We ran derived from a Pourbaix diagram (r2SCAN, with tabulated energies of ions and oxides) on Ni$_5$SbSe$_2$ (space group I4/mmm, No. 139) and found that its largest thermodynamic driving force for aqueous decomposition at pH 14 over the −0.2 to 0.2 V potential window, normalized per Ni atom is 0.17 eV.